Calculated properties

Compound	Space group	System	Method	Remark	Result	lab value
Fe3AuAl4	No. 123	-	r2SCAN	-	Vzz(Al) -0.66 ×10²¹ V/m²; quadrupole asymmetry parameter for aluminum 0.19; magnitude of e²qQ/h at the Al site 2.34 MHz; highest Al NQR frequency 0.697 MHz	-
Ba4As2S	No. 122	-	r2SCAN+rVV10 shifted to the HSE06 gap	-	refractive index perpendicular to the c axis at 589 nm 3.25; real part of the refractive index for E ∥ c at 589 nm 3.59	-
Sc2Co3Ni	No. 194	-	r2SCAN + spin-orbit coupling	-	Co orbital moment for magnetization along the c axis 0.065 Bohr magnetons; Ni orbital moment for magnetization along the c axis 0.021 Bohr magnetons; Co orbital moment for magnetization along the a axis 0.058 Bohr magnetons; Ni orbital moment for magnetization along the a axis 0.014 Bohr magnetons	-
Y2AuIn	No. 123	-	r2SCAN	-	real part of the dielectric function at 633 nm -1.3; ε″(633 nm) 18	-
KO(110) on a GaAs(110) substrate	-	-	r2SCAN+rVV10	-	ideal work of separation 0.467 J/m2; d_min (film–substrate) 1.93 Å; interface dipole barrier -2.12 eV	-
HgCo(CO3)2	No. 148	-	r2SCAN+U	-	mean net atomic charge of Hg from Bader analysis 1.23 e; mean net atomic charge of Co from Bader analysis 1.51 e; mean net atomic charge of C from Bader analysis 2.37 e; mean net atomic charge of O from Bader analysis -1.25 e	-
CaAu2(SO4)4	C2/m	-	r2SCAN	-	bulk/shear modulus ratio 1.57; longitudinal wave speed cL 3.60 km s⁻¹; transverse speed of sound 2.11 km s⁻¹; Debye sound velocity vD 2.34 km s⁻¹; Debye temperature θD 287 K; minimum lattice thermal conductivity κ_min 0.74 W/mK	-
Tl3Cu4USe6	P21/c	-	r2SCAN	-	atomic volume 24 Å3/atom	volume 23.15 Å³/atom (100 K, diffraction)
TiVFeRu	P4mm	-	r2SCAN	-	L* 80; redness (a*) 0.00; CIE b* -1; CIELAB chroma C* 1	-
Ga3AlN3Sb	No. 6	-	PET-MAD-S 1.6 (machine-learned potential)	-	bulk modulus B0 67 GPa	-
YScZn2Sn2	No. 194	-	r2SCAN	-	bulk modulus B0 71 GPa	-
Ca3Au5Zn6	No. 59	-	r2SCAN	-	heat of formation -0.6 eV atom⁻¹	-
Sr3AsN	No. 11	-	r2SCAN+rVV10 shifted to the HSE06 gap	-	refractive index n (λ → ∞) 2.43; clamped-ion dielectric permittivity ε(∞) 5.91; refractive index at 589 nm 2.88; long-wavelength birefringence 0.128; refractive-index anisotropy at 589 nm 0.358; absorption threshold for vertical transitions at α = 1 μm⁻¹ 1.52 eV	-
ThHSI	No. 160	-	r2SCAN+rVV10	-	geometric thickness of one layer (without vdW radii) 3.80 Å; strain ε of the layer when freed from the bulk 0.2 %; interlayer distance in the bulk crystal 7.01 Å; min. interlayer contact length 3.98 Å	-
PtIn6Si2O9	No. 225	positive charge carriers (holes)	HSE06 + spin-orbit coupling	-	maximum power factor divided by relaxation time at 300 K 16 ×10¹⁰ W/(m K² s); maximum power factor divided by relaxation time at 600 K 15 ×10¹⁰ W/(m K² s); maximum power factor divided by relaxation time at 900 K 16 ×10¹⁰ W/(m K² s)	-
NiNbAl2	No. 123	-	r2SCAN+rVV10	-	in-plane ρλ product 11.95 10⁻¹⁶ Ω m²; bulk resistivity × MFP, c direction 10.53 10⁻¹⁶ Ω m²	-
RbHg2F8	No. 12	-	r2SCAN+rVV10	-	magnetic moment per atom 0.1 μB/atom	-
ScLaPt2Al2	P-3m1	at 4 GPa	vdW-DF3-opt1	-	density of states within about 0.2 eV of the Fermi energy 0.634 states/eV per atom	-
Cs2SmYS4	No. 10	-	r2SCAN+rVV10	4f levels left out	computed bandgap energy 2.4 eV	-
L12 Pt3Ga	Pm-3m	-	mBEEF	-	density of states within about 0.2 eV of the Fermi energy 0.533 states/eV per atom; average band velocity magnitude at EF 3.782 10⁵ m/s	-
TiV4Mo	F-43m	-	r2SCAN	-	density of states within about 0.2 eV of the Fermi energy 1.668 states/eV per atom	-
IrGe4	P3121	Sb substituting for Ir, 1 in 6	r2SCAN	-	density of states within about 0.4 eV of the Fermi energy 0.278 states/eV per atom	-
CsAg3S2	No. 12	positive charge carriers (holes)	r2SCAN + spin-orbit coupling	The undoped crystal's own electrons and holes change the coefficient by 10 μV/K or more up to 10¹⁸ per cm³ at 600 K and up to 10¹⁹ at 900 K, and the second set's often at heavier doping and lower temperature too. Those values, of which some even have their sign reversed, hang on the gap, and on giving electrons and holes the same relaxation time. r2SCAN usually makes a gap too narrow. HSE06 gives these bands a gap of 1.31 eV	Seebeck coefficient (1e+18 cm⁻³ doping, 900 K) -2 μV K⁻¹; Seebeck coefficient (1e+19 cm⁻³ doping, 900 K) 480 μV K⁻¹; Seebeck coefficient (1e+20 cm⁻³ doping, 900 K) 320 μV K⁻¹; Seebeck coefficient (1e+21 cm⁻³ doping, 900 K) 134 μV K⁻¹	-
La6CrGe2S14(001) slab	No. 1	outermost layer S, subsurface S and La, from the bulk band edges	r2SCAN	-	surface ionization energy 4.6 eV	-
V4CrFe	P4/mmm	-	PET-OMat-S (machine-learned potential)	-	lowest ω_opt(Γ) (< 0 if imaginary) 109.4 cm-1	-
Ho5Tl3	No. 193	-	r2SCAN	-	linear strain along a (%) per 1% increase in volume 0.26; axial strain εc (%) at a volume strain of 1% 0.48	-
Ca2Cu3ZnGe4	P-4m2	-	r2SCAN	-	3d orbital population per Cu atom (occupied states) 9.7; occupied Cu 3d band center relative to the Fermi level -3.46 eV; 3d orbital population per Zn atom (occupied states) 9.9; occupied Zn 3d band center relative to the Fermi level -7.52 eV; 4s orbital population per Ge atom (occupied states) 1.6; occupied Ge 4s band center relative to the Fermi level -8.61 eV	-
LaSc2Si4	Immm	-	r2SCAN	-	shear modulus of elasticity 61.1 GPa; modulus of elasticity 152 GPa; negative ratio of transverse to axial strain 0.24; density 4.12 g/cm^3; K 98.1 GPa; A^U 0.54	-
CuNbSe2	No. 11	-	r2SCAN	-	3d orbital population per Cu atom (occupied states) 9.7; occupied Cu 3d band center relative to the Fermi level -2.84 eV; 4d orbital population per Nb atom (occupied states) 4.2; occupied Nb 4d band center relative to the Fermi level -2.65 eV; 4p orbital population per Se atom (occupied states) 4.5; occupied Se 4p band center relative to the Fermi level -3.98 eV	-
C6H6CaCl2N2O	Pc	-	r2SCAN + spin-orbit coupling	-	magnitude of the valence-band spin splitting 5 meV; spin-splitting coefficient αVB 0.06 eV Å; spin splitting ΔCB 0.00 meV	-
Sc2Ni2Cu	No. 127	-	r2SCAN	-	mean net atomic charge of Sc from Bader analysis 1.53 e; mean net atomic charge of Ni from Bader analysis -1.21 e; mean net atomic charge of Cu from Bader analysis -0.64 e	-
Bi4Te3S3	R3m	electrons	HSE06 + spin-orbit coupling	-	Seebeck coefficient (1e+20 cm⁻³ doping, 900 K) -100 μV K⁻¹	-